Computed values

| compound | space group | system | functional | remark | result | experiment |
|---|---|---|---|---|---|---|
| NiTa₂O₆ (nickel tantalate) | Cmmm | - | LDA+U | not the ground state | largest spin moment on one atom 1.770 μB | NiTa2O6 (P42/mnm): ordered moment 1.93 μB (for Ni, at 2 K, by neutron diffraction, on a powder) |
| Mn₆ZnSnN₂ | P4/mmm | - | HSE06 hybrid DFT | - | largest spin moment on one atom 3.433 μB | - |
| RbKMoCl4Br2 | C2 | +2.4% uniaxial strain along [001], other dimensions held | HISS | - | largest spin moment on one atom 1.572 μB | - |
| Mn₂CuGe | P4/mmm | spin spiral with a rotation angle of 90° | DFT-LDA | - | largest spin moment on one atom 2.373 μB; energy relative to the parallel start 54.81 meV per Mn atom | - |